Calculated properties

Compound; Space group; System; Theory; Result; experiment
calcium tantalum oxide (Ca2Ta2O7); Cmc21, #36; mobile holes (h⁺); r2SCAN + spin-orbit coupling; "(S²σ/τ)_max at room temperature 12 ×10¹⁰ W/(m K² s); (S²σ/τ)_max at T = 600 K 19 ×10¹⁰ W/(m K² s); (S²σ/τ)_max at T = 900 K 24 ×10¹⁰ W/(m K² s)"; -
copper gallium silicide (Cu14GaSi); Amm2, #38; -; r2SCAN; (ρλ)_max (worst transport axis) 10.7 ×10⁻¹⁶ Ω m²; -
Al8Ge; I4/mmm; (301) surface; r2SCAN; WF 4.14 eV; -
B2 Ba2 Cu1 O6; C2/m, #12; -; r2SCAN; "E_hull 6 meV atom⁻¹; cohesive energy per atom 5.99 eV/atom; density ρ 5.04 g/cm3"; -
zinc-blende CdTe; F-43m; at 1 GPa; PBEsol; calculated E_gap 0.71 eV; CdTe (F-43m) at ambient pressure: band gap = 1.44 eV
Ti2Ta4Nb intermetallic; P-1, #2; -; r2SCAN; (ρλ)_max (worst transport axis) 9.39 ×10⁻¹⁶ Ω m²; -
MgTa5Ru6; Immm; -; r2SCAN; formation energy per atom -0.43 eV/atom; -
SmCu2Ge2; I4/mmm; -; r2SCAN; "reflectance at a wavelength of 450 nm 49 %; reflectance at a wavelength of 550 nm 47 %; reflectance at a wavelength of 633 nm 52 %; reflectance at a wavelength of 650 nm 53 %"; -
Al1 B2 Bi1 O6; C2, #5; -; r2SCAN; "G 20 GPa; E-modulus 50 GPa"; -
CoSn; P63/mmc; -; r2SCAN; cell volume per atom 17.3 Å3/atom; -
tetragonal Ba2OTe (001) grown on cubic Ar (100); -; -; r2SCAN+rVV10 with HSE06 band edges; "ΔE_v (Ba2OTe relative to Ar) 6.67 eV; ΔE_c (Ba2OTe relative to Ar) -1.33 eV"; -
ScCoAl intermetallic; Amm2, #38; -; r2SCAN; density ρ 4.66 g/cm3; -
Sc2AgAl3 intermetallic; P-6m2, #187; -; r2SCAN; "volume-normalized absorption cross section of a small nanosphere in water (400–700 nm) 19 μm²/μm³; volume-normalized absorption cross section of a small nanosphere in water (700–1350 nm) 6.1 μm²/μm³"; -
CoPd2 intermetallic; I4/mmm, #139; (001) facet, t_film = 22.2 Å; r2SCAN+rVV10; total magnetic moment per atom 0.92 Bohr magnetons per atom; -
Np1 Po2 Rb1; R-3m, #166; -; r2SCAN+rVV10; "cohesive energy per atom 3.82 eV/atom; density ρ 7.43 g/cm3"; -
LiAg2AsSe4; I-4; -; r2SCAN+rVV10; occupied Se 4p band center relative to the valence band maximum -2.63 eV; -
ilmenite-type ZnGeO3; -; (0001) biaxial strain, ε_∥ = +2.4%, ε_⊥ = 0; PBEsol; static dielectric constant κ 18.9; -
iron boride (FeB); P-6m2, #187; -; LDA; cell volume per atom 7.8 Å3/atom; FeB (Pnma): volume = 8.23 Å³/atom (300 K, diffraction)
Ni3Cu5 intermetallic; P4mm, #99; +1% axial strain in the [110] direction; r2SCAN; cell volume per atom 11.1 Å3/atom; -
copper iridium sulfide (Cu3Ir3S8); R-3m, #166; -; r2SCAN; "ε_1 at 633 nm 7.1; Im(ε) at 633 nm 7.2"; -
Ca14 H2 O39 Ti13; Pm, #6; -; r2SCAN+U; cell volume per atom 11.6 Å3/atom; -
rubidium lanthanum vanadium sulfide (RbLaVS4); P-1, #2; -; HSE06; calculated minimum direct band gap 1.86 eV; -
cesium cerium uranium selenide (Cs2Ce2USe6); C2/m, #12; -; HSE06; calculated E_gap 2.63 eV; -
cubic LiBr (100) on a trigonal Mg3Sb2 (0001) substrate; -; -; r2SCAN+rVV10; "work of separation per unit area 0.44 J/m^2; closest atomic contact across the interface 2.72 Å; interfacial dipole energy -0.08 eV"; -
bismuth indium tantalum oxide (Bi3InTa4O16); P1, #1; mobile holes (h⁺); r2SCAN + spin-orbit coupling; "(S²σ/τ)_max at room temperature 8.7 ×10¹⁰ W/(m K² s); (S²σ/τ)_max at T = 600 K 10 ×10¹⁰ W/(m K² s); (S²σ/τ)_max at T = 900 K 9.1 ×10¹⁰ W/(m K² s)"; -
magnesium manganese germanide (MgMnGe); P-62m, #189; double counting: fixed, bands: r2scan, kelvin: 600; r2SCAN+DMFT at 600 K with a fixed double counting; "relative DMFT spectral weight of the magnetic ions at the poorer gap edge (taken as 0 for no gap or a gap set by a wide band) 0.00 %; DMFT average long-lived local moment per Mn atom 3.15 Bohr magnetons"; -
Ba2Ni2Zn intermetallic; Immm, #71; -; r2SCAN; "L* (CIELAB colour) 76; CIELAB red-green coordinate a* 1; b* 0.00; CIELAB chroma C* 1"; -
As7 N1 Sn4; R3, #146; -; vdW-DF-cx; mean density of states in a window of roughly ±0.4 eV centred on E_F 0.371 states/eV per atom; -
In4 Sb1 Te3; I4/mmm, #139; -; r2SCAN+rVV10; bulk elastic modulus 53 GPa; -
C7H8CdN4O5S; P21; -; r2SCAN+rVV10; "electron effective mass in a direction tilted 15 degrees from the a axis 1.7 m_e; electron effective mass along a direction 15° from the reciprocal axis c* 5.1 m_e; electron effective mass along b 23 m_e"; -
Hf1 K1 O6 Ti1 Y1; F-43m, #216; pressurized to 2 GPa; vdW-DF; harmonic mean of the directional hole effective masses 1.242 m_e; -
Ge1 Te2; I-42d, #122; -; r2SCAN+rVV10; cell volume per atom 33.8 Å3/atom; -